The electron affinity of tellurium (Te) is 1.97 eV. The element gallium (Ga) has an electron affinity of 0.30 eV. In the gas phase, tin (Sn) has an electron affinity of 1.11 eV as a free atom. The measured electron affinity of oxygen (O) is 1.46 eV.